- FeGe2 [I4/mcm], +2.4% biaxial strain in the (110) plane: HSE06 (remark: doubtful) wavenumber of the lowest-lying optical phonon at the Brillouin zone centre (negative if imaginary) -431.9 cm⁻¹
- ceria (ceric oxide) [Fm$\bar{3}$m], (111) biaxial strain, ε = +1.5%: PET-OMat-S+D3(BJ) (machine-learned potential) wavenumber of the lowest-lying optical phonon at the Brillouin zone centre (negative if imaginary) 259.8 cm⁻¹, κ$_{l}$,avg (300 K) 12.42 W/(m·K), lattice contribution to the thermal conductivity normal to the c axis at 300 K 11.72 W/(m·K), phonon thermal conductivity along the c-axis at 300 K 13.84 W/(m·K), directionally averaged lattice thermal conductivity at 300 K without isotope scattering 12.44 W/(m·K) [expt.: unstrained CeO2 (Fm-3m): thermal conductivity 11.5 W/(m K) (ceramic, 311 K, bulk density 6.20 g/cm3, not fully dense), thermal conductivity 10.8 W/(m K) (300 K); unstrained CeO2 (cubic, Fm-3m): thermal conductivity 12.1 W/(m K)]
- Ag2ZnSiSe4 [I-42m], on the lattice of Ag2ZnSiS4: r2SCAN wavenumber of the lowest-lying optical phonon at the Brillouin zone centre (negative if imaginary) -27.42 cm⁻¹, average high-frequency dielectric constant 7.290, long-wavelength refractive index n$_{∞}$ averaged over polarisation directions 2.700
- Ge$_{3}$Si [Pmma], (010) biaxial strain, ε = -3%: GFN1-xTB (tight binding) wavenumber of the lowest-lying optical phonon at the Brillouin zone centre (negative if imaginary) 56.10 cm⁻¹
- LaAuO2 [R-3m], +1.5% biaxial strain in the (0001) plane: LDA wavenumber of the lowest-lying optical phonon at the Brillouin zone centre (negative if imaginary) 81.73 cm⁻¹
- Zr$_{2}$AgAl [P4/mmm]: PBEsol wavenumber of the lowest-lying optical phonon at the Brillouin zone centre (negative if imaginary) 113.3 cm⁻¹, phonon resistivity ρ$_{ph}$ perpendicular to c at T = 300 K 22.21 μΩ cm, phonon-limited electrical resistivity ρ$_{c}$ at 300 K 44.92 μΩ cm, electron-phonon coupling parameter 0.479, electronic MFP λ$_{e}$ (T = 300 K) 4.994 nm
- AuCd-type MoPt: EAM (force field) wavenumber of the lowest-lying optical phonon at the Brillouin zone centre (negative if imaginary) 26.57 cm⁻¹
- BaCaPdCd [R3m]: MACE-MPA-0 (machine-learned potential) wavenumber of the lowest-lying optical phonon at the Brillouin zone centre (negative if imaginary) 51.84 cm⁻¹
- Ba$_{2}$Y$_{2}$O$_{5}$ [C2/m]: PBEsol wavenumber of the lowest-lying optical phonon at the Brillouin zone centre (negative if imaginary) 86.57 cm⁻¹
- BaPtSO$_{6}$ [P312]: r2SCAN wavenumber of the lowest-lying optical phonon at the Brillouin zone centre (negative if imaginary) 91.97 cm⁻¹, average high-frequency dielectric constant 4.294, long-wavelength refractive index n$_{∞}$ averaged over polarisation directions 2.072, refractive index difference n$_{e}$ − n$_{o}$ -0.408
- BaSrMgB$_{2}$S$_{6}$ [Cm], (100) biaxial strain, ε = -1%: r2SCAN wavenumber of the lowest-lying optical phonon at the Brillouin zone centre (negative if imaginary) -45.65 cm⁻¹, average high-frequency dielectric constant 4.713, long-wavelength refractive index n$_{∞}$ averaged over polarisation directions 2.171
- fluorite-type cobalt disilicide, [110]–[001] shear strain: +6.75%: PBEsol wavenumber of the lowest-lying optical phonon at the Brillouin zone centre (negative if imaginary) 321.6 cm⁻¹
- Zn$_{3}$PCl$_{2}$I [Pm]: PBEsol wavenumber of the lowest-lying optical phonon at the Brillouin zone centre (negative if imaginary) 45.06 cm⁻¹, average high-frequency dielectric constant 5.052, long-wavelength refractive index n$_{∞}$ averaged over polarisation directions 2.248
- Co$_{4}$Ti$_{3}$Fe [Im$\bar{3}$m], lattice parameters set to Co$_{4}$Mn$_{3}$Fe values: r2SCAN wavenumber of the lowest-lying optical phonon at the Brillouin zone centre (negative if imaginary) 177.1 cm⁻¹
- NaCuC$_{2}$ [P4/mmm], +1% axial strain in the [100] direction: r²SCAN+D4 wavenumber of the lowest-lying optical phonon at the Brillouin zone centre (negative if imaginary) 99.87 cm⁻¹
- D03 Fe$_{3}$Ga, at 4 GPa: PET-OMat-S (machine-learned potential) wavenumber of the lowest-lying optical phonon at the Brillouin zone centre (negative if imaginary) 215.5 cm⁻¹